{"formula": "δ3-molybdenum mononitride", "measured": "volume = 10.01 Å³/atom (diffraction)", "xc": "DFT-HSE06", "volume [Å³/atom]": 9.8}